First-principles data

Task: estimate the r²SCAN result for Ir3Si2 (space group P-3m1) (+1% biaxial strain in the (0001) plane).
Answer: calculated energy band gap 0.00 eV

Q: What does r2SCAN+rVV10 give for CdCl2IIn (space group P2_1/m, #11)?
A: The calculated energy band gap is 2.38 eV.

Task: estimate the HSE06 result for K4Bi2O5 (space group P-1).
Answer: calculated energy band gap 3.69 eV

Task: estimate the HSEsol result for a (100)-oriented HfO6Pb2Ru surface (space group I4/m, #87) (11.3 Å thick film) (remark: doubtful: the cell may not be fully relaxed).
Answer: calculated energy band gap 1.20 eV

Q: What does HSE06 give for Ge2SrTe3 (space group P-3m1, #164)?
A: The calculated energy band gap is 1.57 eV.

Q: What does HSE06 give for As3ClI2Sr6 (space group C2/m, #12)?
A: The calculated energy band gap is 2.16 eV.

Q: What does r²SCAN give for In4Zr5 (space group P6_3/mcm, #193)?
A: The calculated energy band gap is 0.00 eV.

Q: What does HSE12s give for the (100) surface of Zr3Cr2N5 (space group C2/m) (13.1 Å film)?
A: The calculated energy band gap is 0.00 eV.

Q: What does HSE06 give for O9Pa3Pu2 (space group I-4m2, #119)?
A: The calculated energy band gap is 0.00 eV.

Task: estimate the HSE06 result for Cl4CoZn (space group C222_1, #20).
Answer: calculated energy band gap 4.49 eV

Q: What does r²SCAN give for AsP5Ru6Ti6 (space group Imm2, #44)?
A: The calculated energy band gap is 0.00 eV.

Q: What does GW (G₀W₀@r2SCAN) give for double perovskite AlCa2NbO6?
A: The calculated energy band gap is 5.73 eV.

Q: What does LDA give for ordered Ni3Si0.5Ge0.5 (space group P4/mmm, #123)?
A: The calculated energy band gap is 0.00 eV.

As measured, unstrained Ta (Im-3m) has a band gap of 0 eV (a metal, no gap).
Task: estimate the HISS+SOC result for Ta (space group Im-3m) (+1% uniaxial strain along [001]).
Answer: calculated energy band gap 0.00 eV

Measurements on AlAu (monoclinic B31, P21/m) find a band gap of 0 eV (metallic, no gap).
Q: What does PBEsol+SOC give for AlAu (space group Cmmm, #65)?
A: The calculated energy band gap is 0.00 eV.

Task: estimate the r²SCAN result for ScTaGa (space group P4/nmm).
Answer: calculated energy band gap 0.00 eV

Experimentally, unstrained Si3N4 (amorphous) has a band gap of 5.0 eV (stoichiometric).
Task: estimate the r²SCAN result for beta-trisilicon tetranitride (+2.25% shear, axes [0001] and [1-100]).
Answer: calculated energy band gap 4.99 eV

Task: estimate the HSE06 result for ordered HfTe0.25Se0.75 (space group C2, #5).
Answer: calculated energy band gap 0.00 eV

Task: estimate the HSE06 result for post-aragonite strontium carbonate.
Answer: calculated energy band gap 6.59 eV

Q: What does HSE06 give for C10H24ClGaN2O2 (space group P-1, #2)?
A: The calculated energy band gap is 6.34 eV.

Task: estimate the HSE06+D3(BJ) result for C10H2F4O2S (space group P-1, #2).
Answer: calculated energy band gap 4.17 eV

Task: estimate the r²SCAN result for AuBaPtZn2 (space group I4mm, #107).
Answer: calculated energy band gap 0.00 eV

Task: estimate the LDA result for Mg2Sc2Zr (space group I4/mmm, #139).
Answer: calculated energy band gap 0.00 eV

Q: What does r²SCAN give for HfO3Yb (space group Pnma, #62)?
A: The calculated energy band gap is 0.76 eV.

Task: estimate the HSE06 result for a substitutionally disordered alloy of Ni0.625Zn0.375O (space group Fm-3m, #225).
Answer: calculated energy band gap 3.32 eV

Task: estimate the HSE06 result for Cl6Li3V (space group C2, #5).
Answer: calculated energy band gap 2.92 eV

Q: What does r2SCAN+rVV10 give for TlPSeS2 (space group Immm)?
A: The calculated energy band gap is 1.49 eV.

Task: estimate the PBEsol result for Br4CsIn2Rb (space group P1, #1).
Answer: calculated energy band gap 2.10 eV

Q: What does r²SCAN give for Ge4La3Ni2Pd2 (space group Immm, #71)?
A: The calculated energy band gap is 0.00 eV.

Task: estimate the HSEsol result for Bi4ClI3S4 (space group P3m1, #156).
Answer: calculated energy band gap 2.27 eV

Task: estimate the PBEsol result for CdMg2Se4Sn (space group C2/m, #12).
Answer: calculated energy band gap 0.16 eV

Q: What does HSE06 give for As3SbSn2Zn2 (space group C2, #5)?
A: The calculated energy band gap is 0.51 eV.